Computed values

At the Boltzmann equation in r²SCAN level, monoclinic ZnTeO4 in No. 13 shows an off-diagonal fraction κOD/κL at room temperature (BTE, r2SCAN) of 4.64 %, a κL anisotropy (max/min) at room temperature from the r²SCAN phonon BTE of 1.50, a lattice contribution to the thermal conductivity along the least conducting axis at room temperature, calculated by solving the BTE with the r²SCAN functional of 5.39 W/m-K, a mean relative phonon linewidth at room temperature (BTE, r2SCAN) of 1.69 % and a mean κ_lat at room temperature obtained by solving the phonon Boltzmann equation with r2SCAN force constants of 6.29 W/m-K.
At the LDA (VWN) level, tetragonal Ti6Ga2C in No. 123 (+2% axial strain in the [001] direction) shows an average DOS within approximately ±0.2 eV of the Fermi level of 1.059 states/eV per atom.
At the r2SCAN meta-GGA level, cubic yttrium(III) hydride in No. 225 shows a plasma frequency ωp of 1.49 eV, a √⟨v_F²⟩ of 3.09 ×10⁵ m/s and a product of electrical resistivity ρ and carrier mean free path λ of 83.3 ×10⁻¹⁶ Ω m².
Experiment gives unstrained BN (F-43m) a volume of 5.91 Å³/atom (diffraction). At the rev-vdW-DF2 level, r-boron nitride in No. 160 (+1% axial strain in the [11-20] direction) shows a V/N of 8.9 Å^3/atom.
According to r2SCAN meta-GGA, monoclinic La4RuRh in No. 15 has a lightness (L*) of 75, a color coordinate a* of 1, a CIE 1976 b* coordinate of 1 and a CIELAB chroma C* of 1.
According to r2SCAN meta-GGA, cubic V6PtIn in No. 200 has an unsigned quadrupole coupling constant (QCC) of In of 11.1 MHz and a maximum indium nuclear quadrupole resonance (NQR) frequency of 1.84 MHz.
According to HSE06 hybrid DFT, hexagonal SmAuSn in No. 186 has an intrinsic carrier density at room temperature of 1.9e+20 cm⁻³, an intrinsic carrier density at 600 K of 2.1e+20 cm⁻³ and an intrinsic carrier density at 900 K of 2.6e+20 cm⁻³.
At the HSE06 hybrid DFT level, tetragonal GaSiO3 in No. 88 shows a calculated smallest valence-to-conduction band separation at the same k-point of 4.41 eV and a calculated E_gap with SO coupling of 4.39 eV.
According to r2SCAN meta-GGA, the (100) surface of Zr3Si in P42/n (ending in Zr over Si and Zr) has a surface energy σ of 1.95 J m-2.
According to r2SCAN meta-GGA, cubic SnGe7 in No. 215 has a partial DOS of Sn 5s states at EF per eV and Sn atom of 0.00, a partial DOS of Sn 5p states at EF per eV and Sn atom of 0.007, a partial DOS of Ge 4s states at EF per eV and Ge atom of 0.00 and a partial DOS of Ge 4p states at EF per eV and Ge atom of 0.005.
At the r2SCAN meta-GGA level, orthorhombic Mg4GaSn3 in No. 25 (remark: elastically unstable) shows a mass density of 4.56 g/cc.
According to r2SCAN meta-GGA, monoclinic Y6Ge3Se2S in No. 12 (-0.75% (001) biaxial strain) has a lowest zone-center optical phonon frequency (negative if imaginary) of 104.9 cm⁻¹.
At the r2SCAN meta-GGA level, cubic Sc3ZrAs4 in No. 221 shows a V/N of 20.4 Å^3/atom.
At the r2SCAN meta-GGA level, monoclinic YZr3F15 in No. 15 shows a mean Y Bader volume of 11.5 Å3, a mean Zr Bader volume of 9.5 Å3 and a mean F Bader volume of 14.0 Å3.
At the r²SCAN+D3(BJ) level, a 2D sheet of monoclinic In2Sb4Te9 in No. 8 (2-layer slab) (remark: doubtful) shows an E_vac − E_CBM of 4.80 eV.
At the r²SCAN+U level, tetragonal LiNiInF6 in No. 102 shows a magnetic moment per atom of 0.00 μB/atom.
At the r²SCAN with HSE06 band edges level, the Lu self-interstitial in rhombohedral LuBi3O6 in No. 148 (in the growth environment that most promotes this defect) (remark: further charges may be stable) shows a formation energy (EF = Eg/2) of 2.13 eV.
According to r2SCAN meta-GGA, monoclinic Ca8In2Ge in No. 12 (remark: metallic, and in good metals electrons carry most of the heat) has a bulk-to-shear modulus ratio of 1.52, a compressional wave velocity of 4.24 km/s, a transverse sound velocity of 2.51 km/s, a mean acoustic wave velocity of 2.78 km/s, a Debye temperature (ΘD) of 260 K and a κL,min of 0.51 W/m-K.
At the r2SCAN meta-GGA level, V2Fe3Si in P63/mmc shows a V/N of 12.1 Å^3/atom.
At the r2SCAN meta-GGA level, orthorhombic Cu3Ag2Al8 in No. 65 shows a mean Cu Bader volume of 22.2 Å3, a mean Ag Bader volume of 30.9 Å3 and a mean Al Bader volume of 10.1 Å3.
At the HSE06 hybrid DFT level, Re substituting for Ge in amorphous O66.67Ge33.33 (remark: this method missed its lab check; a learned potential made the glass) shows a σ of the vertical level E − EV over sites, q = +2 → +1 of 0.48 eV, a σ of the vertical level E − EV over sites, q = +1 → +2 of 0.10 eV, a σ of the vertical level E − EV over sites, q = +1 → 0 of 0.24 eV, a σ of the vertical level E − EV over sites, q = 0 → +1 of 0.30 eV, a σ of the vertical level E − EV over sites, q = 0 → -1 of 0.31 eV and a σ of the vertical level E − EV over sites, q = -1 → 0 of 0.24 eV.
At the r2SCAN meta-GGA level, NaTlCrO4 in P21/m shows a mean Na Bader volume of 8.7 Å3, a mean Tl Bader volume of 30.7 Å3, a mean Cr Bader volume of 7.0 Å3 and a mean O Bader volume of 17.5 Å3.
At the HISS level, a neutral vacant Te site (site 3 of 4) in trigonal NbW3Se4Te4 in No. 156 (calculated in a cell of 36 atoms) shows an average DOS within approximately ±0.4 eV of the Fermi level of 0.121 states/eV per atom.
According to r2SCAN meta-GGA, rhombohedral LaCoNi2Ga4 in No. 166 has a magnetic moment per atom of 0.00 μB/atom.